We ran WC on hexagonal close-packed Lu (under uniaxial strain of -1% in the [0001] direction) and found that its near-Fermi-level density of states (DOS, window half-width ≈ 0.2 eV) is 1.539 states/eV per atom and its avg. Fermi velocity vF is 3.460 10⁵ m/s.
When CsKCaSi4 (P21/m) is calculated with r2SCAN meta-GGA, the D_calc is 2.57 g/cm3, the E_compound − E_competing phases is 29 meV per atom and the cohesive energy of the solid is 3.43 eV per atom.
When CuCsTe4 (Pnnm, No. 58) is calculated with r2SCAN+rVV10, the D_calc is 5.42 g/cm3, the E_compound − E_competing phases is 23 meV per atom, the cohesive energy of the solid is 2.87 eV per atom and the electronic density of states at the Fermi level N(EF) is 0.07 per eV per atom.
When GaRh3Ca2 (R-3m, No. 166) is calculated with DFT (PBEsol), the D_calc is 7.32 g/cm3 and the electronic density of states at the Fermi level N(EF) is 0.45 per eV per atom.
When GeSiH2Cl6 (Pmn21, No. 31) is calculated with r2SCAN+rVV10, the D_calc is 2.20 g/cm3, the E_compound − E_competing phases is 36 meV per atom and the cohesive energy of the solid is 3.15 eV per atom.
When Rh4OsHf5Mg (R3m, No. 160) is calculated with DFT (PBE), the D_calc is 13.06 g/cm3, the E_compound − E_competing phases is 74 meV per atom, the cohesive energy of the solid is 6.58 eV per atom and the electronic density of states at the Fermi level N(EF) is 0.73 per eV per atom.
When B2 CuPd (Pm-3m, No. 221) ((110) plane strained biaxially by +3%) is calculated with DFT (PBE), the avg. Fermi velocity vF is 3.887 10⁵ m/s and the strain energy is 16.07 meV per atom.
When RhFeCrGe (I-4m2, No. 119) is calculated with r2SCAN meta-GGA, the largest atomic magnetic moment is 2.90 μ_B, the volume magnetization μ0M is 0.00 T, the magnitude of the spin polarization at the Fermi level is 0.0 % and the E(lowest non-FM order) − E(FM) is -161 meV per magnetic atom. Experimentally, RhFeCrGe (alloy, Fm-3m) has a saturation moment per atom of 0.725 μB (3 K, saturation magnetisation from M-H curve).